zinc-blende GaP (space group F-43m) / GW (G0W0 from PBEsol) / calculated band-gap energy 2.09 eV [observed: band gap 2.2 eV]
Na3BiO4 (space group P2/c) / r²SCAN+rVV10 / average volume per atom 12.8 A^3/atom [observed: volume 13.08 Å³/atom (diffraction)]
trigonal AgCuGa (space group P3m1, trigonal) / PET-OMat-S (machine-learned potential) / bulk elastic modulus 91 GPa
cubic Sc2Ir6B (space group Fm-3m, cubic) / DFT (r2SCAN) / E_f -0.82 eV/atom
tetragonal RbIr4Si3 (space group P4/mmm, tetragonal), wavelength: 633, thickness: 10 / DFT (r2SCAN) / metric chroma (C*) 6 / flat-surface absorptance averaged over the solar spectrum 50 % / visible light transmission (VLT) at 10 nm film thickness 30 % / width of the spectral range with hyperbolic behavior 0.25 eV / polarization contrast in reflectance at 633 nm 2 points
trigonal Ga2AlN3 (space group P3m1, trigonal), -1% biaxial strain in the (0001) plane / B3LYP / calculated band-gap energy 4.19 eV [observed: Ga2AlN3 (alloy, P63mc): band gap 4.09 eV (film, photoluminescence peak)]
orthorhombic Li3MgZn2N3 (space group Imm2, orthorhombic) / DD-r²SCANH with spin-orbit coupling / calculated band-gap energy 2.92 eV
triclinic ordered Cd0.5Zn0.5CO3 (space group P-1, triclinic) / DFT (r2SCAN) / E_f -1.53 eV/atom
tetragonal AcTeSe (space group P4/nmm, tetragonal) / DFT (r2SCAN) / total magnetic moment per atom 0.00 μ_B/atom
alpha-Ti (space group P6_3/mmc, hexagonal), at 9 GPa / PET-MAD-S 1.6 (machine-learned potential) / minimum optical phonon frequency ω_min at the Γ point (imaginary modes negative) 105.1 cm-1
tetragonal GdMg (space group P4/mmm, tetragonal) / DFT (r2SCAN) / largest site-resolved magnetic moment 7.53 Bohr magnetons / μ_0M_s 0.00 T / abs(P(E_F)) 0.0 % / E(lowest non-FM order) − E(FM) -11 meV per magnetic atom [observed: GdMg (Pm-3m): net moment 2.5 μB/atom (roughly, the net moment of a canted state, at a low temperature, by magnetisation measurements)]
tetragonal CaZnO2 (space group I4_1/amd, tetragonal) / SevenNet-0 (machine-learned potential) / minimum optical phonon frequency ω_min at the Γ point (imaginary modes negative) -117.3 cm-1
tetragonal NbW3 (space group P4/mmm, tetragonal) / DFT (r2SCAN) / total magnetic moment per atom 0.00 μ_B/atom
tetragonal ordered Sc0.75In0.25N (space group I4/mmm, tetragonal) / PET-OMAD-S (machine-learned potential) / average volume per atom 11.5 A^3/atom
SrCaW2O8 (space group I-4) / PET-OMAD-S (machine-learned potential) / polycrystalline shear wave velocity 2.228 km/s / Debye characteristic temperature from elastic data 311.0 K
orthorhombic ordered Mg0.2Zn0.8Se0.2Te0.8 (100) (space group Imm2, orthorhombic), 8.7 Å film / DFT-PBEsol / calculated band-gap energy 1.86 eV